We ran DFT-r2SCAN on La$_{2}$Pd$_{3}$SnGe$_{4}$ (space group P-4m2, tetragonal) and found that its mean Bader basin volume (La) is 22.3 Å³, its mean Bader basin volume (Pd) is 20.7 Å³, its mean Bader basin volume (Sn) is 22.5 Å³ and its mean Bader basin volume (Ge) is 18.9 Å³.
When YIr$_{3}$B$_{4}$ (space group P6$_{3}$/m, hexagonal) is calculated with DFT-r2SCAN, the absorption of a small sphere in water (400 to 700 nm) is 7.6 μm²/μm³ and the absorption of a small sphere in water (700 to 1350 nm) is 3.3 μm²/μm³.
We ran DFT-HSE06 on SrPtO3 (space group Cmcm) (temperature: 300) and found that its lattice thermal conductivity in its best direction at 300 K by the Boltzmann equation in HSE06 is 50.05 W/(m K), its mean lattice thermal conductivity with one isotope of each element at 300 K by the Boltzmann equation in HSE06 is 28.93 W/(m K), its share of the heat-carrying phonons' scattering that is by four-phonon collisions at 300 K by the Boltzmann equation in HSE06 is 5.1 %, its free path beyond which half of the heat is carried at 300 K by the Boltzmann equation in HSE06 is 50.3 nm, its lattice thermal conductivity along a at 300 K by the Boltzmann equation in HSE06 is 50.05 W/(m K) and its lattice thermal conductivity along b at 300 K by the Boltzmann equation in HSE06 is 12.79 W/(m K).
When RbCeMnTe3 (space group Cmcm) is calculated with r2SCAN+rVV10 shifted to the HSE06 gap, the refractive index at 589 nm (along a) is 2.52, the refractive index at 589 nm (along b) is 2.33 and the refractive index at 589 nm (along c) is 2.54.
We ran r2SCAN+rVV10 on Tl$_{2}$Po$_{5}$ (space group C2/m, monoclinic) and found that its nearest neighbours (Po–Po) is 3.13 Å and its nearest neighbours (Tl–Po) is 3.45 Å.
When TlSc$_{3}$(BO$_{3}$)$_{4}$ (space group R32, rhombohedral) is calculated with r2SCAN shifted to the HSE06 gap, the refractive index at 589 nm (across c) is 2.03 and the refractive index at 589 nm (along c) is 1.89.
We ran r2SCAN+U on PbCuOsO5 (space group C2/c) and found that its resistivity times mean free path along worst axis is 915 ×10⁻¹⁶ Ω m².
We ran r2SCAN+U on NiTi$_{2}$O$_{2}$(PO$_{4}$)$_{2}$ (space group P2$_{1}$/c, monoclinic) and found that its mean spins with what they induce (Ni) is 2 μB.
We ran r2SCAN+rVV10 and r2SCAN on LaSiTe3 (space group P21/c) and found that its electron Frohlich coupling is 1.14, its electron polaron binding is 20 meV, its electron polaron mass is 1.0 m_e, its hole Frohlich coupling is 1.18, its hole polaron binding is 21 meV and its hole polaron mass is 0.99 m_e.
We ran DFT-r2SCAN on MgRu2Sn (space group P4/mmm) and found that its resistivity times mean free path along worst axis is 7.72 ×10⁻¹⁶ Ω m² and its spin polarisation of current is -1 %.
We ran DFT-r2SCAN on Li3TlZn4F12 (space group Im-3) and found that its mean electron effective mass is 2.80 m_e.
When CuIn$_{2}$Se$_{4}$ (space group I-4, tetragonal) is calculated with r2SCAN+rVV10, the interband ε2 (0.5 eV) is 15, the interband ε2 (0.75 eV) is 8.6, the interband ε2 (1 eV) is 2.8, the interband ε2 (1.25 eV) is 1.2, the interband ε2 (1.5 eV) is 0.76 and the interband ε2 (2 eV) is 0.84.
We ran DFT-HSE06 on K2CeUN4 (space group P2/m) and found that its computed least direct gap is 2.83 eV, its computed band gap with spin-orbit coupling is 2.31 eV and its computed least direct gap with spin-orbit coupling is 2.55 eV.
When Ba$_{8}$P$_{5}$At (space group I-4, tetragonal) is calculated with r2SCAN+rVV10 shifted to the HSE06 gap, the computed onset above band gap is 0.07 eV, the onset of direct absorption at 10 per μm is 2.28 eV, the direct absorption at 589 nm is 4.9 per μm and the efficiency of an ideal solar cell 0.5 μm thick by direct absorption is 25.4 %.
We ran r2SCAN and r2SCAN+rVV10 on ZnBeTe$_{2}$ (space group Pna2$_{1}$, orthorhombic) (remark: signs depend on the cell's orientation) and found that its ions' part of the Pockels coefficient (r33) is -0.26 pm/V, its ions' part of the Pockels coefficient (r23) is -0.18 pm/V, its ions' part of the Pockels coefficient (r42) is -0.01 pm/V, its ions' part of the Pockels coefficient (r51) is -0.05 pm/V and its ions' part of the Pockels coefficient (r13) is 0.01 pm/V.
We ran r2SCAN and r2SCAN+rVV10 on BaAg$_{2}$GeTeS$_{3}$ (space group P1, triclinic) (remark: signs depend on the cell's orientation) and found that its Pockels coefficient (r53) is -8.11 pm/V, its Pockels coefficient (r43) is -6.16 pm/V, its Pockels coefficient (r13) is 5.29 pm/V, its Pockels coefficient (r23) is -3.40 pm/V, its Pockels coefficient (r62) is -3.38 pm/V and its Pockels coefficient (r33) is 3.19 pm/V.
We ran DFT-r2SCAN on AuScS2 (space group C2/m) and found that its mean electron effective mass is 0.47 m_e.
When VWO5 (space group P4/nmm) is calculated with r2SCAN+U, the density is 5.76 g/cm³ and the states at Fermi level is 0.325 per eV per atom.
We ran DFT-PBE on perovskite SmScO$_{3}$ and found that its volume is 12.9 Å³/atom. In experiments on SmScO3 (Pnma), the volume is 12.70 Å³/atom (diffraction).
When n-type carriers in KAg$_{2}$PS$_{4}$ (space group I-42m, tetragonal) is calculated with HSE06 + SOC, the Seebeck coefficient at 600 K (doping 1e+18 per cm³) is -412 μV/K, the Seebeck coefficient at 600 K (doping 1e+19 per cm³) is -221 μV/K and the Seebeck coefficient at 600 K (doping 1e+20 per cm³) is -76 μV/K.
When C$_{6}$H$_{8}$N$_{2}$O$_{2}$ (space group P2$_{1}$/c, monoclinic) (P = 4.5 GPa) is calculated with HSE06+D3(BJ), the volume is 7.2 Å³/atom. In experiments on C6H8N2O2 (P21/c) at ambient pressure, the volume is 9.31 Å³/atom (293 K, diffraction).
We ran r2SCAN + SOC on p-type transport in LaTaON$_{2}$ (space group Fmmm, orthorhombic) (remark: The undoped crystal's own electrons and holes change the coefficient by 10 μV/K or more up to 10¹⁹ per cm³ at 900 K, and the second set's often at heavier doping and lower temperature too. Those values hang on the gap, and on giving electrons and holes the same relaxation time. r2SCAN usually makes a gap too narrow. HSE06 gives these bands a gap of 1.60 eV) and found that its Seebeck coefficient at 300 K (doping 1e+18 per cm³) is 592 μV/K, its Seebeck coefficient at 300 K (doping 1e+19 per cm³) is 396 μV/K, its Seebeck coefficient at 300 K (doping 1e+20 per cm³) is 215 μV/K and its Seebeck coefficient at 300 K (doping 1e+21 per cm³) is 70 μV/K.
When CaCrCoP$_{2}$ (space group I-4m2, tetragonal) is calculated with DFT-r2SCAN, the elastic constant (C11) is 182 GPa, the elastic constant (C12) is 24.7 GPa, the elastic constant (C13) is 46.9 GPa, the elastic constant (C33) is 59.7 GPa, the elastic constant (C44) is 45.3 GPa and the elastic constant (C66) is 79.7 GPa.
When Ti$_{3}$Mo$_{2}$ (space group R-3m, rhombohedral) is calculated with DFT-PBEsol, the computed band gap is 0.00 eV.
When Na$_{4}$Sb$_{3}$AsSe$_{8}$ (space group R-3m, rhombohedral) is calculated with r2SCAN+rVV10, the computed band gap is 0.74 eV.
We ran PBEsol+U on K₂Pd₃S₆U (space group Fmmm) (remark: without LO-TO splitting) and found that its highest zone-center phonon frequency is 348 cm-1.
When the point defect $\mathrm{V_{O}}$ in BaGeTeO$_{6}$ (space group P-6c2, hexagonal) is calculated with DD-RSH-CAM (remark: further charges may be stable), the transition level above valence band (+2/+1) is 3.71 eV, the transition level below conduction band (+2/+1) is 3.26 eV, the transition level above valence band (+1/0) is 3.83 eV and the transition level below conduction band (+1/0) is 3.14 eV.
When Ni6TaSb (space group Cmmm) is calculated with DFT-r2SCAN, the lowest optical phonon at the zone centre (negative if imaginary) is 90.35 cm⁻¹.
We ran r2SCAN shifted to the HSE06 gap on In$_{2}$PuO$_{6}$ (space group P4$_{2}$/mnm, tetragonal) and found that its computed onset above band gap is 0.08 eV, its onset of direct absorption at 10 per μm is 3.56 eV, its direct absorption at 589 nm is 0.00 per μm and its efficiency of an ideal solar cell 0.5 μm thick by direct absorption is 11.0 %.
We ran r2SCAN + SOC on n-type carriers in RbLaW$_{2}$O$_{8}$ (space group C2/m, monoclinic) (remark: The electrons are so heavy that they may hop rather than move in bands, which the calculation assumes) and found that its Seebeck coefficient at 900 K (doping 1e+18 per cm³) is -798 μV/K, its Seebeck coefficient at 900 K (doping 1e+19 per cm³) is -600 μV/K, its Seebeck coefficient at 900 K (doping 1e+20 per cm³) is -401 μV/K and its Seebeck coefficient at 900 K (doping 1e+21 per cm³) is -203 μV/K.
When CuBi$_{2}$F$_{8}$ (space group C2/m, monoclinic) is calculated with DFT-HSE06, the mean distance from the Cu site to its 6 nearest neighbours is 2.025 Å.
We ran DFT-HSE06 on the InSn$_{3}$Se$_{4}$(110) surface (space group P4/mmm, tetragonal) (t$_{film}$ = 5.9 Å) (remark: doubtful: it includes the strain energy of another functional's geometry) and found that its surface energy is 0.08 J/m2.